{"compound": "cubic OsEu2H6", "space_group": "No. 225", "method": "DFT (r2SCAN)", "calculated density [g/cm^3]": 7.87, "energy relative to competing phases [meV atom⁻¹]": -209, "atomization energy per atom [eV atom⁻¹]": 3.61}
{"compound": "hexagonal NbTiSi", "space_group": "No. 189", "method": "DFT (r2SCAN)", "calculated density [g/cm^3]": 5.90, "energy relative to competing phases [meV atom⁻¹]": -8, "atomization energy per atom [eV atom⁻¹]": 5.98, "density of states at the Fermi level [per eV per atom]": 0.59}
{"compound": "B1 KF", "method": "r2SCAN+rVV10", "remark": "doubtful", "hole effective mass m_h* harmonically averaged over directions [m_0]": 2.784}
{"compound": "hexagonal BN", "space_group": "No. 187", "system": "+1.5% biaxial strain parallel to (0001)", "method": "GFN1-xTB (tight binding)", "calculated minimum direct band gap [eV]": 3.855, "experiment": "BN (hexagonal (layered), P63/mmc): smallest direct gap 6.42 eV (film, 300 K, photocurrent excitation spectroscopy)"}
{"compound": "tetragonal LuBiP2O8", "space_group": "No. 119", "method": "DFT (r2SCAN)", "magnetic moment per atom [μB per atom]": 0.0}
{"compound": "ZnTe", "space_group": "F-43m", "method": "DFT (PBEsol)", "a [angstrom]": 6.064, "calculated density [g/cm^3]": 5.747, "nearest-neighbor distance averaged over all atoms [angstrom]": 2.626, "minimum first-shell distance around Te [angstrom]": 2.626, "maximum distance from Te to its first-shell neighbors [angstrom]": 2.626, "experiment": "a = 6.102 Å (zincblende), density 5.7 g/cm³ (zincblende)"}
{"compound": "hexagonal SnBaNa2", "space_group": "No. 186", "method": "hybrid DFT (HSE06)", "formation enthalpy [eV atom⁻¹]": -0.4}
{"compound": "GaSe, doped with 10^17.55 cm⁻³ Cd and 10^20.5 cm⁻³ Te, grown at 800 °C with anion share 1", "method": "VASP (PBEsol)", "log10 of the free hole concentration p in cm⁻³": 17.41, "log₁₀(compensating charge density/cm⁻³)": 16.34, "dopant supersaturation [eV]": -0.136}
{"compound": "orthorhombic ordered GaTe0.25Se0.25S0.5", "space_group": "No. 42", "system": "-1.5% [001] uniaxial strain", "method": "DFT (PBEsol)", "energy relative to the unstrained structure [meV atom⁻¹]": 0.588, "uniaxial stress σ (positive in tension) [GPa]": -0.471}
{"compound": "BaAl2O4", "space_group": "P6322", "method": "G0W0 from r2SCAN (with r2SCAN's spin-orbit coupling added)", "calculated difference between the direct and fundamental band gaps (G0W0+SOC) [eV]": 0.15}
{"compound": "rhombohedral Be16C3N7", "space_group": "No. 166", "method": "DFT (r2SCAN)", "cell volume per atom [Å^3/atom]": 7}
{"compound": "cubic PtYb2", "space_group": "No. 205", "method": "DFT (PBE)", "cell volume per atom [Å^3/atom]": 28}
{"compound": "Co6Nb7 mu phase", "method": "DFT (PBE)", "calculated density [g/cm^3]": 8.94, "energy relative to competing phases [meV atom⁻¹]": -13, "atomization energy per atom [eV atom⁻¹]": 6.28, "density of states at the Fermi level [per eV per atom]": 1.07}
{"compound": "orthorhombic CrYS3", "space_group": "No. 62", "method": "r2SCAN+rVV10", "remark": "the magnetic order is undecided", "magnetic moment per atom [μB per atom]": 0.0}
{"compound": "monoclinic Mn2Mg3Na5Se10", "space_group": "No. 12", "method": "DFT (r2SCAN)", "calculated density [g/cm^3]": 4.15, "energy relative to competing phases [meV atom⁻¹]": 34, "atomization energy per atom [eV atom⁻¹]": 3.22, "density of states at the Fermi level [per eV per atom]": 0.29}
{"compound": "ordered Hf0.5Zr0.5O2", "space_group": "No. 88", "method": "PBE0", "calculated bandgap [eV]": 6.8}
{"compound": "hexagonal Be3CuMn2", "space_group": "No. 194", "method": "DFT (r2SCAN)", "calculated density [g/cm^3]": 5.46, "atomization energy per atom [eV atom⁻¹]": 3.81, "density of states at the Fermi level [per eV per atom]": 0.26}
{"compound": "trigonal Ta2LiSe4", "space_group": "No. 164", "method": "PBEsol with the coupling to phonons", "electronic specific heat coefficient γ [mJ/(mol K²)]": 12.24}
{"compound": "cubic CoCaF6", "space_group": "No. 225", "method": "r2SCAN+U", "maximum magnetic moment on an individual atom [μB]": 0.88, "net magnetization [T]": 0.09, "min(E_non-FM) − E_FM [meV per magnetic atom]": 0.0}
{"compound": "trigonal PdK2C2", "space_group": "No. 164", "method": "r2SCAN+rVV10", "calculated density [g/cm^3]": 2.97, "energy relative to competing phases [meV atom⁻¹]": -14, "atomization energy per atom [eV atom⁻¹]": 4.38}
{"compound": "Rh2TiAl", "space_group": "P63/mmc", "method": "DFT (r2SCAN)", "magnetic moment per atom [μB per atom]": 0.0}
{"compound": "I-AuBr", "space_group": "I41/amd", "method": "r2SCAN+D3(BJ)", "remark": "without LO-TO splitting", "highest-frequency Γ mode without LO–TO splitting [cm⁻¹]": 240}
{"compound": "2H-GaCuO2", "method": "DFT (LDA)", "conduction-band effective mass [m_0]": 0.50}
{"compound": "trigonal HfAg2F6", "space_group": "No. 164", "method": "DFT (PBE)", "formation enthalpy [eV atom⁻¹]": -2.5}
{"compound": "tetragonal CoSe", "space_group": "P4/nmm", "method": "hybrid DFT (HSE06)", "calculated direct gap E_g^dir [eV]": 1.29}
{"compound": "orthorhombic Ba2YO6As", "space_group": "No. 38", "method": "hybrid DFT (HSE06)", "calculated direct gap E_g^dir [eV]": 5.00, "calculated density [g/cm^3]": 5.74, "energy relative to competing phases [meV atom⁻¹]": 93}
{"compound": "cubic Cu4PtY", "space_group": "No. 216", "method": "DFT (r2SCAN)", "cell volume per atom [Å^3/atom]": 14}
{"compound": "trigonal SbTeBr", "space_group": "No. 156", "method": "vdW-DF3-opt2", "cell volume per atom [Å^3/atom]": 33}
{"compound": "rhombohedral ordered K2Se0.5S0.5", "space_group": "No. 166", "method": "r2SCAN with independent particles and HSE06's gap, at long wavelengths", "independent-particle birefringence Δn in the long-wavelength limit": 0.001, "independent-particle refractive index in the long-wavelength limit": 1.78}
{"compound": "rhombohedral W2Rb3Br9", "space_group": "No. 160", "method": "DFT (r2SCAN)", "maximum magnetic moment on an individual atom [μB]": 1.30, "net magnetization [T]": 0.00, "min(E_non-FM) − E_FM [meV per magnetic atom]": -141}
{"compound": "half-Heusler TiCoSb", "space_group": "F-43m", "method": "AM05", "remark": "doubtful: the differences between the cells may be largely numerical noise or rounding", "lowest Γ-point phonon frequency excluding acoustic modes (imaginary reported as negative) [cm⁻¹]": 243.4}
{"compound": "rhombohedral TiMgSe3", "space_group": "No. 148", "method": "DFT (PBE)", "Debye temperature from elastic wave velocities [K]": 283.4}